Computed values

[GGA-PBE] hexagonal W2Mo2ReC5 (P-6m2): net magnetic moment μ = 0.00 μB per atom
[isotropic Eliashberg theory in PBEsol] hexagonal LaPdTl (P-62m): superconducting transition temperature from isotropic Eliashberg theory = 1.9 K
[PBEsol, from the optical spectrum] trigonal K3TiPt2 (P-3m1), wavelength: 633, thickness: 10: Drude plasma frequency = 2.51 eV
[r²SCAN] monoclinic LiYSiO4 (P21/c): calculated density = 3.74 g/cm^3, decomposition energy ΔE_d (compound minus competing phases) = 133 meV atom⁻¹, cohesive energy = 6.24 eV atom⁻¹
[r²SCAN] CrRhPt2 (P4/mmm): calculated density = 15.79 g/cm^3, cohesive energy = 5.36 eV atom⁻¹, electronic DOS g(E_F) = 1.14 per eV per atom
[optB88-vdW] rock-salt NaCl (Fm-3m), +1.5% biaxial strain in the (001) plane: strain energy = 1.209 meV atom⁻¹, average of the two in-plane principal stresses (tension taken as positive) = 0.940 GPa
[DFT-LDA] rhombohedral CdZnSe2 (R3m), -1% biaxial strain in the (0001) plane (remark: without LO-TO splitting): ω_max(Γ) = 222 1/cm
[r2SCAN+rVV10] rhombohedral Sr6Sb3Cl (R-3c): calculated density = 4.30 g/cm^3, cohesive energy = 3.55 eV atom⁻¹, electronic DOS g(E_F) = 0.008 per eV per atom
[G0W0 from r2SCAN (with r2SCAN's spin-orbit coupling added)] tetragonal ZnBe2I4Br2 (P42/m): calculated min. direct gap (G0W0, incl. SOC) = 5.42 eV, calculated direct QP gap minus fundamental QP gap (G_0W_0, SOC included) = 0.00 eV
[r²SCAN] tetragonal Hf2CuAl5 (P4/mmm): calculated density = 7.09 g/cm^3, decomposition energy ΔE_d (compound minus competing phases) = 27 meV atom⁻¹, cohesive energy = 4.75 eV atom⁻¹, electronic DOS g(E_F) = 0.27 per eV per atom
[GGA-PBEsol] orthorhombic VWC (Pmn21) (remark: without LO-TO splitting): ω_max(Γ) = 740 1/cm
[PBEsol, from the optical spectrum] cubic BaGe3 (Pm-3m), wavelength: 800, thickness: 10: Drude plasma frequency = 4.76 eV
[r2SCAN+rVV10] KCuZnS2 (I-4m2): calculated density = 3.95 g/cm^3, decomposition energy ΔE_d (compound minus competing phases) = 15 meV atom⁻¹, cohesive energy = 3.49 eV atom⁻¹; vs measured: KCuZnS2 (tetragonal, I4/mmm): density 3.78 g/cm³ (calculated from X-ray cell)
[r2SCAN+U fit to orders, Monte Carlo] hexagonal MnO (P63/mmc), transition: Néel: antiferromagnetic ordering temperature T_N by total-energy mapping = 158 K; vs measured: MnO (rock-salt, Fm-3m): Néel temperature 116 K (neutron diffraction)
[HSE] orthorhombic Ba4FeO5 (Pmmm): E_form = -2.39 eV atom⁻¹
[GGA-PBE] orthorhombic HfPdSi (Pnma): calculated density = 10.63 g/cm^3, decomposition energy ΔE_d (compound minus competing phases) = -85 meV atom⁻¹, cohesive energy = 5.84 eV atom⁻¹, electronic DOS g(E_F) = 0.07 per eV per atom
[r2SCAN+U] Sr2NiTaO6 (I4/m): E_form = -2.79 eV atom⁻¹
[HSE] rhombohedral NaLiLu2O4 (R-3m): E_form = -2.91 eV atom⁻¹
[r²SCAN] Cs4K3PdP2 (Cmcm): mean atomic volume = 66.9 A^3/atom
[GGA-PBEsol] CsCl-type RhY: mean density of states in a window of roughly ±0.2 eV centred on E_F = 0.525 states/eV per atom, mean magnitude of the group velocity on the Fermi surface = 4.881 10⁵ m/s, Hill-averaged shear modulus G_H = 37.92 GPa, VRH-averaged elastic modulus E = 103.0 GPa, C11 = 166.7 GPa, C12 = 98.80 GPa
[r²SCAN] orthorhombic YZn3 (Pnma): E_form = -0.41 eV atom⁻¹; vs measured: formation enthalpy -158.2 kJ/mol (powder, 298 K, zinc vapour pressure by dew point)
[r²SCAN] tetragonal Co2Ni2P (P4/nmm) (remark: the magnetic order is undecided): net magnetic moment μ = 0.61 μB per atom
[r2SCAN+rVV10] monoclinic Sc4AgC2I (P2/m): E_form = -0.66 eV atom⁻¹
[GGA-PBE] AlAs, (110) slab, 8.1 Å film: surface energy per unit area = 0.70 J/m2